First-principles data

compound; space group; case; observed; functional; remark; result
Sb2BiBrI2; P21, #4; (100) surface, film thickness 8.7 Å; -; HSE06@PBE; -; calculated E_g (direct) 1.845 eV
LaTiGe; P4/nmm, #129; -; -; r²SCAN; -; V/N 23.9 Å³ per atom
TiRu2Ta; P4/mmm; -; -; GGA-PBEsol; -; "C13 217.3 GPa; C33 329.5 GPa; C44 92.89 GPa; ħω_p (directional average) 4.983 eV; free-carrier plasma energy in the ab plane 4.918 eV; c-axis Drude plasma frequency 5.112 eV"
CsCl-type MgPd; -; +2% isotropic strain within the (001) plane; -; RPBE; -; "average DOS within approximately ±0.2 eV of the Fermi level 0.349 states/eV per atom; ħω_p (directional average) 7.113 eV; free-carrier plasma energy in the ab plane 7.686 eV; c-axis Drude plasma frequency 5.798 eV; orientationally averaged ρλ figure of merit 10.11 10⁻¹⁶ Ω m²; basal-plane ρλ 8.599 10⁻¹⁶ Ω m²"
NbTiMo; I4mm, #107; -; -; GGA-PBEsol; -; lowest zone-center optical phonon frequency (negative if imaginary) 146.6 cm⁻¹
LiGa2; Fm-3m, #225; fixed AuGa2 cell; -; GGA-PBEsol; -; "average DOS within approximately ±0.2 eV of the Fermi level 0.410 states/eV per atom; average band velocity magnitude at E_F 11.33 10⁵ m/s; G_H 1.05 GPa; E_VRH 3.10 GPa; C11 24.96 GPa; C12 23.28 GPa"
AgCuI2; I4/mcm, #140; -; -; GGA-PBEsol; -; average DOS within approximately ±0.2 eV of the Fermi level 0.455 states/eV per atom
MgCN2; R-3m, #166; +2.4% isotropic strain within the (0001) plane; -; BLYP; -; V/N 11.9 Å³ per atom
LaAgAuTl; F-43m; -; -; GGA-PBE; -; net magnetic moment μ 0.00 Bohr magnetons per atom
KSbS2; C2/c, #15; -; -; r²SCAN; -; calculated Kane energy at the minimum direct band gap 0.00 eV
Cs2PoS2; Immm, #71; -; -; HSE; -; calculated electronic band gap 1.22 eV
Pt3In7; Im-3m; -; -; a learned potential, quasi-harmonic to first order, on a structure that the potential relaxed and DFT didn't; -; "α_L (directional avg., 300 K, ML potential) 10.7 ×10⁻⁶ K⁻¹; average coefficient of linear thermal expansion between 300 and 1000 K from a machine-learned interatomic potential 11.0 ×10⁻⁶ K⁻¹; average Grüneisen parameter at 300 K from a machine-learning potential 1.83; thermal pressure coefficient αK_T at 300 K (MLIP) 3.53 MPa/K; α_a(300 K) from a machine-learned interatomic potential 10.7 ×10⁻⁶ K⁻¹; coefficient of thermal expansion in the b direction at 300 K calculated with a machine learning interatomic potential 10.7 ×10⁻⁶ K⁻¹"
W2Ni2BeSi; Cmcm, #63; -; -; r²SCAN; -; heat of formation -0.40 eV atom⁻¹
LiNi(SeO4)2; P-1, #2; -; -; r²SCAN; -; "calculated density 4.22 g/cc; E_hull (compound itself excluded from the hull) 55 meV atom⁻¹; atomization energy per atom 3.77 eV atom⁻¹"
BaBrO2(ClO2); Cm; -; -; r²SCAN; -; "calculated density 4.20 g/cc; E_hull (compound itself excluded from the hull) 339 meV atom⁻¹; atomization energy per atom 3.16 eV atom⁻¹"
MoReB; P4/mbm, #127; -; -; GGA-PBE; -; V/N 11.9 Å³ per atom
CaMgC3P; R-3m; -; -; r2SCAN+rVV10; -; heat of formation -0.54 eV atom⁻¹
Cs3LiPb4; Pmmn; -; -; r²SCAN; -; "calculated density 5.48 g/cc; E_hull (compound itself excluded from the hull) 16 meV atom⁻¹; atomization energy per atom 2.25 eV atom⁻¹"
RhSn2; Cmce, #64; -; -; r²SCAN; -; net magnetic moment μ 0.00 Bohr magnetons per atom
Cu3AlRh2O6; C2/m, #12; -; -; GGA-PBEsol; doubtful; hole eff. mass (directional harmonic avg.) 2.262 m_e
AsNbO4; Cmmm, #65; fixed SbNbO4 cell; -; DFT-LDA; -; hole eff. mass (directional harmonic avg.) 1.741 m_e
AgAl; P213, #198; -; -; r²SCAN; -; "lowest zone-center optical phonon frequency 56 cm⁻¹; highest Γ-point phonon frequency without LO–TO splitting 280 cm⁻¹"
ordered CdS0.5Se0.5; R3m, #160; (11-20) surface, film thickness 4.2 Å; -; HSE06@PBE; -; calculated E_g (direct) 2.844 eV
antifluorite Li2O; -; -; volume = 8.18 Å³/atom (diffraction); DFT-LDA; -; V/N 7.6 Å³ per atom